Simulation summary

Formula & Symmetry & Case & Functional & Remark & Computed optical energy gap [eV] & observed \\
\hline
α-SnS & Pnma & on the r2SCAN+rVV10 structure & r²SCAN+rVV10 with independent particles and HSE06's gap, where absorption reaches 1 per μm & by direct transitions alone, 0.38 eV above the indirect gap & 1.56 & band gap 1.05 eV (alpha-SnS, orthorhombic Pnma) \\
platinum(II) sulfide (PtS) & P4$_2$/mmc & on the r2SCAN structure & G0W0 and the Wannier-Mott model, for the lowest exciton, which may be dark or indirect & with the binding by the Wannier–Mott model & 1.41 & optical gap 0.8 eV (298 K) \\
Sr$_3$Cr$_2$O$_8$ & R-3m & on the r2SCAN+U structure & r²SCAN+U with independent particles and HSE06's gap, where absorption reaches 1 per μm & by direct transitions alone, 0.05 eV above the indirect gap & 2.34 & - \\
mixed-valence perovskite CsAuI$_3$ & - & on the r2SCAN+rVV10 structure & G0W0 and the Wannier-Mott model, for the lowest exciton, which may be dark or indirect & with the binding by the Wannier–Mott model & 0.88 & optical gap 1.31 eV (distorted perovskite, optical reflectivity) \\